Calculated properties

[r²SCAN+rVV10] KAu2P (P4/nmm): frequency of the lowest Γ-point optical mode = 47 cm-1, highest zone-centre vibrational frequency including the LO shift = 307 cm-1
[DFT-r2SCAN] CdSiO3 (R-3c, No. 167): electron effective mass = 0.36 mₑ
[r²SCANh] Y2TiWO8 (I-4): calculated lowest direct bandgap = 4.49 eV, density = 6.17 g/cm3, decomposition energy (negative if stable) = 1 meV/atom
[PBE0] α-AlH3: calculated band gap = 4.40 eV [experiment: optical gap 3.72 eV (powder, UV-vis diffuse reflectance absorption edge)]
[DFT-r2SCAN] SrPd (Cmcm): shear modulus of elasticity = 21 GPa, modulus of elasticity in tension = 54 GPa
[r²SCAN+U+rVV10] VSBr3 (P2/c, No. 13): enthalpy of formation = -0.68 eV per atom
[DFT-r2SCAN] I-Cu2WS4 (I-42m, No. 121): density = 4.68 g/cm3, decomposition energy (negative if stable) = 2 meV/atom, crystal binding energy relative to isolated atoms = 4.49 eV per atom
[DFT-r2SCAN] Si: the Si(001) surface with 2 P and 4 H added, structure 885ca4: ΔE vs. initial structure = -0.59 eV
[SCAN] AgNi2Sn intermetallic (Fm-3m, No. 225): average volume per atom = 14.1 Å^3/atom
[DFT-PBEsol] Cd3HgS4 (cadmium mercury sulfide) (P-4m2, No. 115): calculated band gap = 0.56 eV
[r²SCAN+rVV10] K2PtCl6-type Tl2ZrCl6: average volume per atom = 27.1 Å^3/atom
[PET-OMAD-S (machine-learned potential)] β-SiC: polycrystalline longitudinal elastic wave velocity vl = 11.74 km s⁻¹, shear sound speed (polycrystalline) = 7.330 km s⁻¹, θD from the mean sound velocity = 1103 K [experiment: longitudinal speed of sound 11.2 km/s (cubic), Debye temperature 1200 K (3C); SiC (P63mc): transverse speed of sound 7.62 km/s (ceramic, pressureless sintered Regular Hexoloy, residual porosity, density 3.152 g/cm3, ultrasonic)]
[a calculation of effective masses (r²SCAN on HSE06's structure, without spin-orbit coupling)] Ca3Mg3Ge2S8 (R3m, No. 160): average effective mass of holes = 0.15 mₑ, electron DOS mass = 0.57 mₑ, lightest principal electron mass = 0.25 mₑ, maximum directional electron effective mass = 0.46 mₑ, vertical energy gap from the conduction band edge to the next band up = 0.17 eV, hole DOS mass = 0.14 mₑ
[PBE+D3(BJ)] PtS2, sheet, two layers, parallel, S over a deeper S: calculated band gap = 0.80 eV
[r²SCAN, of the electrons alone] NbO2F (Pmma): RI = 2.104, birefringence = 0.513
[DFT-r2SCAN] Sr3Al2O5Te (P213): calculated Kane energy parameter of the lowest vertical band-to-band transition = 0.00 eV
[DFT-r2SCAN] NaCu2Ti2Te4 (sodium copper titanium telluride) (R3m, No. 160), no spin: average volume per atom = 23.2 Å^3/atom
[PET-OMAD-S (machine-learned potential)] MgCdS2 (magnesium cadmium sulfide) (P3m1, No. 156): arithmetic mean of the Voigt and Reuss shear moduli = 16.23 GPa, E_VRH = 44.49 GPa, second-order elastic constant C11 = 80.42 GPa, second-order elastic constant C12 = 49.83 GPa, second-order elastic constant C13 = 43.08 GPa, second-order elastic constant C33 = 84.67 GPa
[at 1064 nm, r²SCAN carried to HSE06's gap by Miller's rule] ScSbO3 (R3m, No. 160), wavelength: 1064: largest effective NLO coefficient among phase-matching directions at 1064 nm = 4.11 pm/V, phase-matched figure of merit d_eff²/n³ at 1064 nm = 1.91 pm²/V², d_powder(1064 nm) = 4.62 pm/V, largest second-harmonic d coefficient for all-parallel polarisations at a fundamental wavelength of 1064 nm = 6.08 pm/V
[DFT-PBEsol] SrCaPd4P4 (Cmmm): calculated band gap = 0.00 eV
[DFT-r2SCAN] MAX-phase Zr2InN: magnetization M = 0.00 μB/atom
[DFT (LDA)] NiCu2Ag intermetallic (P4/mmm, No. 123), on the lattice of NiCu2Zn: magnetization M = 0.00 μB/atom
[DFT-r2SCAN] Mg2RhPt intermetallic (Fm-3m, No. 225): magnetization M = 0.00 μB/atom
[DFT-r2SCAN] VB2 (vanadium boride) (R-3m, No. 166): density = 4.85 g/cm3, decomposition energy (negative if stable) = 97 meV/atom, crystal binding energy relative to isolated atoms = 6.36 eV per atom, Fermi-level density of states = 0.15 per eV per atom [experiment: VB2 (P6/mmm): density 5.062 g/cm³ (X-ray density), cohesive energy 438.2 kcal/mol (derived from formation enthalpy at 298 K)]